Computed values

## tetragonal Sc$_4$Ni$_3$Zn (P4/mmm)
r2SCAN meta-GGA results
permittivity at 633 nm (ε1): 1.3
permittivity at 633 nm (ε2): 7.4

## hexagonal LiMg$_2$RuH$_7$ (P6$_3$/mmc), ruthenium on the magnesium site (RuMg), equilibrated with the crystal's decomposition phases
r²SCAN with HSE06 band edges results
remark: further charges may be stable
formation energy with Fermi level in mid gap: 4.32 eV

## trigonal SrY$_3$Al$_8$ (P3m1)
r2SCAN meta-GGA results
colour CIELAB (L*): 80
colour CIELAB (a*): 1
colour CIELAB (b*): 0.00
colour CIELAB (C*): 1

## orthorhombic K$_3$LiP$_2$O$_7$ (C222$_1$)
HSE06 hybrid DFT results
calculated band gap: 6.88 eV

## Pt2GaAl3 (Pmc21)
r2SCAN meta-GGA results
colour CIELAB (L*): 76
colour CIELAB (a*): 3
colour CIELAB (b*): -1
colour CIELAB (C*): 3

## FePt(001)/Co$_2$Al$_9$(001)
r²SCAN+rVV10 results
work of separation: 5.20 J/m²
shortest distance across: 2.53 Å
contact potential: 1.08 eV

## orthorhombic NbP$_4$O$_{12}$ (Pbcn)
HSE06 hybrid DFT results
calculated band gap: 2.13 eV

## MoCoB (Pnma)
r2SCAN meta-GGA results
plasma energy: 1.9 eV
root mean square Fermi speed: 0.26 ×10⁶ m/s
coupling weighted logarithmic mean phonon energy: 31 meV
coupling weighted root mean square phonon energy: 37 meV
lambda times mean square phonon energy: 160 meV²
phonon energy below which half of lambda lies: 29 meV

## Sr5ZrTi4O15 (R-3m)
HSE06 hybrid DFT results
calculated band gap with spin-orbit coupling: 3.51 eV
experiment: SrTi0.8Zr0.2O3 (alloy, Pm-3m): band gap 3.19 eV (nanostructure, UV-visible absorption onset)

## orthorhombic Ba$_2$BiFeS$_5$ (Pnma)
r²SCAN+rVV10 results
field gradient Vzz (Ba): -2.27 ×10²¹ V/m²
field gradient's asymmetry (Ba): 0.79
quadrupole coupling size (Ba): 12.9 MHz
highest NQR line (Ba): 7.11 MHz
field gradient Vzz (Bi): -42.5 ×10²¹ V/m²
field gradient's asymmetry (Bi): 0.20

## FrCuF4 (P4/mbm)
r2SCAN meta-GGA results
electron density of states mass: 8.9 m_e
effective density of conduction states at 300 K: 6.7e+20 per cm³
distance to the next conduction band: 0.00 eV
hole mass: 2.7 m_e
hole density of states mass: 9.5 m_e
effective density of valence states at 300 K: 7.4e+20 per cm³

## monoclinic Tl$_2$Zn(SeO$_4$)$_2$·6H$_2$O (P2$_1$/c)
HSE06 hybrid DFT results
calculated band gap: 5.43 eV

## orthorhombic Pd$_4$InSn$_2$Sb (Pmm2)
r2SCAN meta-GGA results
lowest optical phonon at the zone centre (negative if imaginary): 32.26 cm⁻¹

## Ca2MgIn6 (P-3m1)
r2SCAN meta-GGA results
interband ε2 (0.5 eV): 129
interband ε2 (0.75 eV): 69
interband ε2 (1 eV): 44
interband ε2 (1.25 eV): 33
interband ε2 (1.5 eV): 24
interband ε2 (2 eV): 24

## monoclinic Mg$_2$Pt$_2$Ge (C2/c)
r2SCAN meta-GGA results
mean Bader basin volume (Mg): 6.1 Å³
mean Bader basin volume (Pt): 27.8 Å³
mean Bader basin volume (Ge): 19.3 Å³

## Ta2W4Nb (R-3m)
r2SCAN meta-GGA results
volume: 16.6 Å³/atom

## Ta$_{0.7}$Sc$_{0.3}$O$_{2.2}$/4H-SiC
r²SCAN with hybrid band edges results
remark: a learned potential made the glass; this method failed a lab check: barrier for electrons
electron barrier: 0.489 eV

## tetragonal NbRuPtGa (I$\bar{4}$m2)
r2SCAN meta-GGA results
wavelength (dip in reflectance): 630 nm
reflectance (dip in reflectance): 53 %

## La3Cd2Sn4 (C2/m)
PET-OMAD-S (machine-learned potential) results
bulk modulus: 53 GPa

## monoclinic La$_2$PtSi$_2$(010) surface (C2/m), 8.6 Å thick film
HSE06 hybrid DFT results
density of states within about 0.2 eV of the Fermi level: 0.495 states/eV per atom

## amorphous SiO2/largely crystalline HfO2 with an oxide layer of Mo
r²SCAN with HSE06's opening results
remark: a learned potential made the glass
calculated slab gap: 2.986 eV

## monoclinic AuAg (P2$_1$/m), fixed AuIn cell
optPBE-vdW results
remark: doubtful
mean Fermi velocity: 10.24 10⁵ m/s

## Ga2Te5 (Cc), electrons
r²SCAN+SOC results
remark: The undoped crystal's own electrons and holes change the coefficient by 10 μV/K or more up to 10¹⁹ per cm³ at 900 K, and the second set's often at heavier doping and lower temperature too. Those values hang on the gap, and on giving electrons and holes the same relaxation time. r2SCAN usually makes a gap too narrow. HSE06 gives these bands a gap of 1.11 eV
Seebeck coefficient at 300 K (doping 1e+18 per cm³): -545 μV/K
Seebeck coefficient at 300 K (doping 1e+19 per cm³): -349 μV/K
Seebeck coefficient at 300 K (doping 1e+20 per cm³): -164 μV/K
Seebeck coefficient at 300 K (doping 1e+21 per cm³): -16 μV/K

## trigonal Ra$_3$CoTa$_2$O$_9$ (P$\bar{3}$m1)
r²SCAN+U results
energy above hull: 0.0 meV/atom
density: 9.62 g/cm³
formation energy with spin-orbit coupling: -3.050 eV/atom

## Zr5Ge2 (C2/c)
r2SCAN meta-GGA results
permittivity at 633 nm (ε1): 2.6
permittivity at 633 nm (ε2): 19

## orthorhombic KCuZrTe$_2$S (Cmcm)
r²SCAN+rVV10 results
colour CIELAB (L*): 68
colour CIELAB (a*): -3
colour CIELAB (b*): 9
colour CIELAB (C*): 10

## TiV3O8 (P1)
Boltzmann equation in r²SCAN+U results
share of the lattice thermal conductivity that is tunnelling between modes at 300 K by the Boltzmann equation in r2SCAN+U: 9.57 %
mean width of the phonons, as a share of their frequency, at 300 K by the Boltzmann equation in r2SCAN+U: 1.82 %

## orthorhombic Fe$_5$Ni$_6$Al (Immm), uniaxial strain ∥ [001]: +1.5%
EAM (force field) results
volume: 11.7 Å³/atom

## monoclinic Cs$_2$Cd$_2$SSe$_2$ (C2/m)
PET-OMAD-S (machine-learned potential) results
lowest optical phonon at the zone centre (negative if imaginary): 26.43 cm⁻¹

## tetragonal Sc$_4$SiSe$_3$ (I4/mmm)
r2SCAN meta-GGA results
reflectance (450 nm): 34 %
reflectance (550 nm): 34 %
reflectance (633 nm): 33 %
reflectance (650 nm): 33 %

## orthorhombic BaAgP$_3$O$_9$ (P2$_1$2$_1$2$_1$)
r2SCAN meta-GGA results
gap slope with pressure: -7.7 meV/GPa
calculated gap slope with log volume: 0.31 eV
calculated least direct gap slope with log volume: 0.07 eV
hydrostatic bulk modulus: 39.8 GPa

## orthorhombic BaGdCuTe$_3$ (Cmcm)
r2SCAN meta-GGA results
remark: the magnetic order is undecided
largest atomic moment: 7.02 μB
magnetisation: 0.00 T
lead of parallel spins over the best other order: -1 meV per magnetic atom